Calculated properties

HSE06 predicts that cubic Cr3B7O13I boracite has a computed bandgap energy of 3.84 eV.

HSE06 gives C10H4CuN5O2 (No. 2) a computed bandgap energy of 1.87 eV.

HSE06 gives Rb3GeF7 (R-3m) a computed bandgap energy of 6.56 eV.

HSE06 predicts that TeSe2 (No. 5) has a computed bandgap energy of 0.77 eV.

r²SCAN predicts that Ni7MgP2 (No. 139) has a computed bandgap energy of 0.00 eV.

HSE06 predicts that C6H4Cl2N2NiS (No. 51) has a computed bandgap energy of 2.17 eV.

r²SCAN predicts that ZnSnSe2 (No. 156) has a computed bandgap energy of 0.73 eV.

M06 gives HfBaS3 (No. 65) a computed bandgap energy of 2.46 eV.

r2SCAN+U gives RbBiCu2F8 (I422) a computed bandgap energy of 3.07 eV.

HSE06+D3(BJ) predicts that BiAsSe2Te (No. 11) (at 3 GPa) has a computed bandgap energy of 0.36 eV.

MS0 predicts that the (110) surface of Ag2Ca3Ba2 (No. 12) (4.2 Å thin film) has a computed bandgap energy of 0.00 eV.

r2SCAN+U+rVV10 gives Fe2LiBr6 (No. 15) a computed bandgap energy of 1.41 eV.

r²SCAN gives Ru6Zr5Sc (No. 65) a computed bandgap energy of 0.00 eV.

HSE06 predicts that Ti3Pt12Cu (P4/mmm) has a computed bandgap energy of 0.00 eV.

r2SCAN+rVV10 predicts that C8H16Cl3N4S2Sb (No. 2) has a computed bandgap energy of 3.14 eV.

LDA predicts that CdTl2F4 (No. 139) (in the unit cell of Tl2ZnF4) has a computed bandgap energy of 2.76 eV.

PBEsol predicts that Al3Ga2InN6 (No. 156) has a computed bandgap energy of 1.28 eV.

r2SCAN+U predicts that Pt2CuCaO6 (No. 71) has a computed bandgap energy of 0.74 eV.

mBEEF predicts that B3 BeS (-1% isotropic strain within the (110) plane) has a computed bandgap energy of 3.79 eV. In experiments on unstrained BeS (F-43m), the band gap is 5.5 eV.

r2SCAN+rVV10 gives C8H6ClI (No. 1) a computed bandgap energy of 2.89 eV.

HSE06 predicts that orthorhombic Cu2BaSe2 has a computed bandgap energy of 1.69 eV. In the lab, it shows a band gap of 1.63 eV (diffuse reflectance).

HSE06 gives ordered AcLuTe2.5S0.5 (No. 8) (-2.4% isotropic strain within the (010) plane) a computed bandgap energy of 0.62 eV.

HSE06 gives CuSrSb (No. 109) a computed bandgap energy of 0.26 eV.

PBEsol gives La2Ba2O2S3 (No. 12) a computed bandgap energy of 2.14 eV.